PBEsol+D3(BJ) run on CsAu in Pm3̄m finished: V/N = 33.0 Å³/atom [measured: volume 38.71 Å³/atom (diffraction)]
r2SCAN+rVV10 run on Ba₂SrCrN₃ in P2₁/m finished: V/N = 21.8 Å³/atom
HSE run on α-NaN₃ (remark: without LO-TO splitting) finished: highest phonon wavenumber at q = 0 (without LO–TO splitting) = 2230 cm⁻¹
HSE run on Mo2AsTeSe3 in P-3m1 finished: theoretical electronic band gap = 0.91 eV
GGA-PBE run on ordered Hf₀.₂₅Zr₀.₇₅O₂ in Amm2, +0.75% (001) biaxial strain finished: ΔE vs. the undeformed cell = 1.916 meV/atom, average in-plane stress (σ_xx + σ_yy)/2 (tensile > 0) = 3.925 GPa
PET-OMAD-S (machine-learned potential) run on TiNbH4 in P4/mmm finished: V/N = 7.3 Å³/atom
a learned potential, quasi-harmonic to first order, on a structure that the potential relaxed and DFT didn't run on AlB2-type ZrB₂ finished: linear thermal expansion coefficient α_c at room temperature calculated with a machine learning interatomic potential = 5.6 ppm/°C [measured: linear thermal expansion coefficient 5.9 10⁻⁶/K (along c, 300 K, high-temperature X-ray powder diffraction)]
r²SCAN run on CdSnP₂S₆ in P3̄1c finished: E_form = -0.44 eV per atom
phonons alone in r2SCAN, at 300 K run on Ti2PdN in P63/mmc finished: electron λ_mfp (300 K, r2SCAN) = 3.6 nm
GGA-PBE run on Tl2PtI6 in P21/c finished: theoretical electronic band gap = 0.73 eV
GGA-PBEsol run on cubic BaCl2 in Fm-3m, at 2 GPa finished: lattice parameter a = 7.118 angstrom, density ρ = 3.835 g/cc, mean nearest-neighbor separation = 3.082 angstrom, minimum distance from Cl to its nearest neighbors = 3.082 angstrom, distance from Cl to its farthest first-shell neighbor = 3.082 angstrom, relative change in volume ΔV/V_0 = -5.063 % [measured: BaCl2 (Pnma) at ambient pressure: density 3.9 g/cm³ (given as relative density); BaCl2 (fluorite, Fm-3m) at ambient pressure: a = 7.34 Å]
r²SCAN run on LuWC₂ in R3̄m finished: magnetic moment per atom = 0.00 Bohr magnetons per atom